When Zr4PtAu (P4/mcc) is calculated with r2SCAN, the energy above hull (E_hull) is 40 meV atom⁻¹, the atomization energy per atom is 5.92 eV per atom, the DOS at the Fermi level is 0.94 per eV per atom, the γ_bare is 13.26 mJ/(mol K²), the mass density is 10.09 g/cm^3 and the E_form (SOC) is -0.634 eV per atom.
When monoclinic AmCe5P6 (C2/m) is calculated with r2SCAN+rVV10, the energy above hull (E_hull) is 0.0 meV atom⁻¹, the atomization energy per atom is 5.48 eV per atom, the DOS at the Fermi level is 1.69 per eV per atom, the γ_bare is 47.9 mJ/(mol K²), the mass density is 6.20 g/cm^3 and the E_form (SOC) is -1.685 eV per atom.
When monoclinic CoSc2Sb (P2_1/m) is calculated with r2SCAN, the energy above hull (E_hull) is 117 meV atom⁻¹, the atomization energy per atom is 4.44 eV per atom, the DOS at the Fermi level is 0.05 per eV per atom, the γ_bare is 0.52 mJ/(mol K²), the mass density is 5.66 g/cm^3 and the E_form (SOC) is -0.612 eV per atom.
When rhombohedral Mo2NbSe2S4 (R3m) is calculated with r2SCAN+rVV10, the energy above hull (E_hull) is 53 meV atom⁻¹, the atomization energy per atom is 5.00 eV per atom, the DOS at the Fermi level is 0.04 per eV per atom, the γ_bare is 0.90 mJ/(mol K²) and the mass density is 5.44 g/cm^3.
We ran r2SCAN on cubic Pd3Li2B (P4_332) and found that its energy above hull (E_hull) is 0.0 meV atom⁻¹, its atomization energy per atom is 4.06 eV per atom, its DOS at the Fermi level is 0.36 per eV per atom, its γ_bare is 5.04 mJ/(mol K²) and its mass density is 7.36 g/cm^3. In the lab, it shows a Sommerfeld coefficient of 9 mJ/(mol K²) (polycrystal, normal state in 7 T, relaxation calorimetry).
We ran r2SCAN on orthorhombic CuSbS (Pnma) and found that its energy above hull (E_hull) is 39 meV atom⁻¹, its atomization energy per atom is 3.33 eV per atom, its DOS at the Fermi level is 0.015 per eV per atom, its γ_bare is 0.09 mJ/(mol K²), its mass density is 5.36 g/cm^3 and its E_form (SOC) is -0.199 eV per atom.
We ran r2SCAN on orthorhombic AlGa2Ni5 (Cmmm) and found that its energy above hull (E_hull) is 13 meV atom⁻¹, its atomization energy per atom is 4.48 eV per atom, its DOS at the Fermi level is 0.46 per eV per atom, its γ_bare is 8.64 mJ/(mol K²) and its mass density is 8.35 g/cm^3.
When orthorhombic GaAg2Mg8 (Immm) is calculated with r2SCAN, the energy above hull (E_hull) is 27 meV atom⁻¹, the atomization energy per atom is 2.13 eV per atom, the DOS at the Fermi level is 0.28 per eV per atom, the γ_bare is 7.3 mJ/(mol K²) and the mass density is 3.59 g/cm^3.
When orthorhombic FeTiAs (Pnma) is calculated with r2SCAN, the energy above hull (E_hull) is 38 meV atom⁻¹, the atomization energy per atom is 4.74 eV per atom, the DOS at the Fermi level is 0.50 per eV per atom, the γ_bare is 3.54 mJ/(mol K²) and the mass density is 7.00 g/cm^3.
When Sr2RhPt3Bi4 (P-4m2) is calculated with r2SCAN+rVV10, the energy above hull (E_hull) is 72 meV atom⁻¹, the atomization energy per atom is 4.38 eV per atom, the DOS at the Fermi level is 0.58 per eV per atom, the γ_bare is 13.6 mJ/(mol K²), the mass density is 11.31 g/cm^3 and the E_form (SOC) is -0.475 eV per atom.
When monoclinic InIr3La6 (P2_1/m) is calculated with r2SCAN, the energy above hull (E_hull) is 15 meV atom⁻¹, the atomization energy per atom is 5.44 eV per atom, the DOS at the Fermi level is 0.62 per eV per atom, the γ_bare is 14.7 mJ/(mol K²), the mass density is 8.18 g/cm^3 and the E_form (SOC) is -0.681 eV per atom.
We ran r2SCAN on hexagonal NiNbP2 (P6_3/mmc) and found that its energy above hull (E_hull) is 0.0 meV atom⁻¹, its atomization energy per atom is 5.28 eV per atom, its DOS at the Fermi level is 0.39 per eV per atom, its γ_bare is 3.64 mJ/(mol K²) and its mass density is 6.32 g/cm^3. Experiment gives NiNbP2 (orthorhombic, Pnma) a density of 6.25 g/cm³ (directly measured density).
We ran r2SCAN on TiTaCu2Si4 (P4mm) and found that its energy above hull (E_hull) is 0.0 meV atom⁻¹, its atomization energy per atom is 5.30 eV per atom, its DOS at the Fermi level is 0.17 per eV per atom, its γ_bare is 3.12 mJ/(mol K²), its mass density is 7.08 g/cm^3 and its E_form (SOC) is -0.410 eV per atom.
We ran r2SCAN on monoclinic Ag5Mg (C2/m) and found that its energy above hull (E_hull) is 7 meV atom⁻¹, its atomization energy per atom is 2.76 eV per atom, its DOS at the Fermi level is 0.27 per eV per atom, its γ_bare is 3.78 mJ/(mol K²) and its mass density is 8.96 g/cm^3.
When orthorhombic Fe4ScGe6 (Fmm2) is calculated with r2SCAN, the energy above hull (E_hull) is 141 meV atom⁻¹, the atomization energy per atom is 4.26 eV per atom, the DOS at the Fermi level is 0.11 per eV per atom, the γ_bare is 3.0 mJ/(mol K²) and the mass density is 7.13 g/cm^3.
We ran r2SCAN on hexagonal PdMgSc (P-62m) and found that its energy above hull (E_hull) is 11 meV atom⁻¹, its atomization energy per atom is 3.89 eV per atom, its DOS at the Fermi level is 0.83 per eV per atom, its γ_bare is 5.91 mJ/(mol K²) and its mass density is 5.07 g/cm^3.
When Pd6AgSb (P4/mmm) is calculated with r2SCAN, the energy above hull (E_hull) is 23 meV atom⁻¹, the atomization energy per atom is 3.98 eV per atom, the DOS at the Fermi level is 0.72 per eV per atom, the γ_bare is 13.60 mJ/(mol K²), the mass density is 11.4 g/cm^3 and the E_form (SOC) is -0.228 eV per atom.
We ran r2SCAN on HfTiIr2 (Cmcm) and found that its energy above hull (E_hull) is 87 meV atom⁻¹, its atomization energy per atom is 7.26 eV per atom, its DOS at the Fermi level is 0.60 per eV per atom, its γ_bare is 5.64 mJ/(mol K²), its mass density is 15.58 g/cm^3 and its E_form (SOC) is -0.931 eV per atom.
When PdTe (Imm2) is calculated with r2SCAN, the energy above hull (E_hull) is 84 meV atom⁻¹, the atomization energy per atom is 3.47 eV per atom, the DOS at the Fermi level is 0.55 per eV per atom, the γ_bare is 2.58 mJ/(mol K²), the mass density is 8.30 g/cm^3 and the E_form (SOC) is -0.280 eV per atom. When PdTe (P63/mmc) is measured, the cohesive energy is 626 kJ/mol (heats of formation) and the Sommerfeld coefficient is 6.3 mJ/(mol K²) (below 10 K, from the heat capacity, on a polycrystal). When PdTe (kotulskite, P63/mmc) is measured, the formation enthalpy is -37.7 kJ/mol, or -0.195 eV/atom (298.15 K). When PdTe (kotulskite, nickeline type, P63/mmc) is measured, the density is 9.18 g/cm³.
We ran r2SCAN on tetragonal Sn2Ca4N (I4_1/amd) and found that its energy above hull (E_hull) is 68 meV atom⁻¹, its atomization energy per atom is 3.66 eV per atom, its DOS at the Fermi level is 0.49 per eV per atom, its γ_bare is 8.05 mJ/(mol K²), its mass density is 3.98 g/cm^3 and its E_form (SOC) is -0.857 eV per atom.
We ran r2SCAN on tetragonal Bi2NiY (P4/nmm) and found that its energy above hull (E_hull) is 63 meV atom⁻¹, its atomization energy per atom is 3.84 eV per atom, its DOS at the Fermi level is 0.54 per eV per atom, its γ_bare is 5.08 mJ/(mol K²), its mass density is 9.76 g/cm^3 and its E_form (SOC) is -0.470 eV per atom.
When tetragonal SnLaCa2N (P4/mmm) is calculated with r2SCAN, the energy above hull (E_hull) is 0.0 meV atom⁻¹, the atomization energy per atom is 4.39 eV per atom, the DOS at the Fermi level is 0.02 per eV per atom, the γ_bare is 0.30 mJ/(mol K²), the mass density is 4.77 g/cm^3 and the E_form (SOC) is -1.158 eV per atom.
We ran r2SCAN on orthorhombic Sn2In9Ba3 (Immm) and found that its energy above hull (E_hull) is 55 meV atom⁻¹, its atomization energy per atom is 2.91 eV per atom, its DOS at the Fermi level is 0.42 per eV per atom, its γ_bare is 13.7 mJ/(mol K²), its mass density is 6.57 g/cm^3 and its E_form (SOC) is -0.472 eV per atom.
We ran r2SCAN on monoclinic Ni4La3Si2 (C2/m) and found that its energy above hull (E_hull) is 37 meV atom⁻¹, its atomization energy per atom is 5.00 eV per atom, its DOS at the Fermi level is 0.79 per eV per atom, its γ_bare is 16.74 mJ/(mol K²) and its mass density is 6.64 g/cm^3.
We ran r2SCAN+rVV10 on monoclinic Sn3BiSe6 (P2_1/m) and found that its energy above hull (E_hull) is 42 meV atom⁻¹, its atomization energy per atom is 3.33 eV per atom, its DOS at the Fermi level is 0.23 per eV per atom, its γ_bare is 5.4 mJ/(mol K²), its mass density is 6.25 g/cm^3 and its E_form (SOC) is -0.379 eV per atom.
We ran r2SCAN on monoclinic Zn2AgSr6 (C2/m) and found that its energy above hull (E_hull) is 49 meV atom⁻¹, its atomization energy per atom is 1.95 eV per atom, its DOS at the Fermi level is 0.75 per eV per atom, its γ_bare is 15.93 mJ/(mol K²) and its mass density is 3.62 g/cm^3.
When MgV3Ru4 (P4/mmm) is calculated with r2SCAN, the energy above hull (E_hull) is 4 meV atom⁻¹, the atomization energy per atom is 5.46 eV per atom, the DOS at the Fermi level is 0.64 per eV per atom, the γ_bare is 12.08 mJ/(mol K²) and the mass density is 8.77 g/cm^3.
When orthorhombic Zn5Pt4Mn (Pmma) is calculated with r2SCAN, the energy above hull (E_hull) is 92 meV atom⁻¹, the atomization energy per atom is 3.83 eV per atom, the DOS at the Fermi level is 0.33 per eV per atom, the γ_bare is 7.7 mJ/(mol K²), the mass density is 13.58 g/cm^3 and the E_form (SOC) is -0.470 eV per atom.
We ran r2SCAN on tetragonal Ir2HfSc (P4/mmm) and found that its energy above hull (E_hull) is 30 meV atom⁻¹, its atomization energy per atom is 7.22 eV per atom, its DOS at the Fermi level is 0.41 per eV per atom, its γ_bare is 3.88 mJ/(mol K²), its mass density is 14.8 g/cm^3 and its E_form (SOC) is -1.049 eV per atom.
When orthorhombic In7Ni2Ca3 (Cmmm) is calculated with r2SCAN, the energy above hull (E_hull) is 77 meV atom⁻¹, the atomization energy per atom is 3.10 eV per atom, the DOS at the Fermi level is 0.43 per eV per atom, the γ_bare is 12.2 mJ/(mol K²) and the mass density is 5.98 g/cm^3.
When orthorhombic In9Co3Sc2 (Cmcm) is calculated with r2SCAN, the energy above hull (E_hull) is 118 meV atom⁻¹, the atomization energy per atom is 3.24 eV per atom, the DOS at the Fermi level is 0.49 per eV per atom, the γ_bare is 16.1 mJ/(mol K²) and the mass density is 7.94 g/cm^3.
We ran r2SCAN+rVV10 on cubic La4Se3S (Pm-3m) and found that its energy above hull (E_hull) is 16 meV atom⁻¹, its atomization energy per atom is 5.82 eV per atom, its DOS at the Fermi level is 0.61 per eV per atom, its γ_bare is 11.44 mJ/(mol K²) and its mass density is 6.24 g/cm^3.